First-principles data

Task: estimate the r²SCAN+rVV10 result for La₂S₃ (R3̄c, no. 167).
Answer: VB1–VB2 splitting 0.00 eV

Task: estimate the HSE06 + SOC result for electrons in the conduction band of Zn₃TeS₂ (Cc, no. 9).
Answer: thermoelectric power at 300 K and a carrier density of 1e+18 cm⁻³ -269 uV/K, thermoelectric power at 300 K and a carrier density of 1e+19 cm⁻³ -103 uV/K and thermoelectric power at 300 K and a carrier density of 1e+20 cm⁻³ -27 uV/K

Task: estimate the SCAN result for AlCr₂C MAX phase.
Answer: bulk modulus 171 GPa
Experiment gives AlCr2C (P63/mmc) a bulk modulus of 166 GPa (compression in a diamond-anvil cell).

Q: What does r²SCAN+rVV10 give for melt-quenched amorphous Se₀.₅₁Ge₀.₃₄As₀.₁₅ (remark: a learned potential made the glass; this method failed its lab check; its conductivities tend to be low)?
A: The Allen-Feldman thermal conductivity at 300 K is 0.168 W/(m·K) and the thermal diffusivity at 300 K is 0.119 mm²/s.

Task: estimate the r2SCAN meta-GGA result for Pd₈Sc₂P (Immm, no. 71).
Answer: Sc 3d projected DOS at the Fermi level (states/eV per Sc atom) 0.44, Pd 4d projected DOS at the Fermi level (states/eV per Pd atom) 0.17 and P 3p projected DOS at the Fermi level (states/eV per P atom) 0.52

Task: estimate the AM05 result for a neutral Sb monovacancy (site 4 of 4) in AlIn₇Sb₈ (Amm2, no. 38) (32 atoms per supercell, pure elements as reference) (remark: doubtful: it includes the strain energy of another functional's geometry).
Answer: defect formation enthalpy ΔHf 2.75 eV

Task: estimate the r2SCAN meta-GGA result for Au₂Ag₂Pd (C2/m, no. 12).
Answer: V/N 16.8 Å³ per atom

Q: What does AMSET without the carriers' screening of phonons (r²SCAN's bands fitted to HSE06's, with spin-orbit coupling) give for In₂TlRbSe₄ (I422, no. 97) (temperature: 600, bands: hse06, carriers: electrons, doping: 19)?
A: The n-type Seebeck coefficient S (10¹⁹ cm⁻³, 600 K, AMSET) is -395 uV/K, the maximum n-type power factor at 600 K (AMSET) is 8.3 μW/(cm K²), the n-type PF_max at 600 K (AMSET, best axis) is 12.5 μW/(cm K²), the AMSET peak σS² along the most favourable axis divided by σS² along the least favourable axis at equal n-type doping and 600 K is 2.0 and the peak dimensionless figure of merit for electron carriers at 600 K with an assumed phonon thermal conductivity κph is 0.36.

Q: What does HSE06 + SOC give for InBiS (C2/m, no. 12)?
A: The smallest principal electron effective mass is 0.10 mₑ, the me* (heaviest direction) is 0.34 mₑ, the density of states effective mass for electrons is 0.23 mₑ, the NC (300 K) is 2.7e+18 cm^-3, the effective mass (holes) is 0.21 mₑ and the hole effective mass along the lightest direction is 0.090 mₑ.

Q: What does r²SCAN+rVV10 with HSE06 band edges give for 1L MoTe₂/Hf(101̄0) (remark: this method failed a lab check: a barrier's change between two contacts, against spectra)?
A: The n-type barrier height is 0.747 eV and the p-type barrier height is 0.629 eV.

Task: estimate the GGA-PBEsol result for CaAl2O4 (P21/m) (+2.4% uniaxial strain along [100]).
Answer: wavenumber of the lowest-lying optical phonon at the Brillouin zone centre (negative if imaginary) 141.0 cm-1, mean electronic dielectric constant ε∞ 3.333 and n_avg (long-wavelength limit, mean over directions) 1.826
Measurements on unstrained CaAl2O4 (P21/c) find a refractive index of 1.643 (at 589 nm).

Task: estimate the r²SCAN+rVV10 result for IrTi₃Se₈ (R3̄m, no. 166).
Answer: nearest-neighbour Ir–Se distance 2.52 Å and nearest-neighbour Ti–Se distance 2.54 Å

Task: estimate the r²SCAN+U+rVV10 result for C₁₂H₂₄Cl₂N₄NiO₁₈Sr₂ (P1̄, no. 2).
Answer: hole effective mass at 8 degrees from the direction perpendicular to the ab plane 5.8 mₑ and hole effective mass at 4° from the a axis 31 mₑ

Q: What does optPBE-vdW give for Au₂Ca₃ (P3̄m1, no. 164)?
A: The DOS within ~0.2 eV of EF is 0.665 states/eV per atom.

Task: estimate the r2SCAN meta-GGA result for GaZn₂Ir₄Si (R3̄m, no. 166).
Answer: bulk modulus 257 GPa

Task: estimate the r²SCAN+U result for CsPu2Br6 (P-31m).
Answer: net magnetization 1.22 μB/atom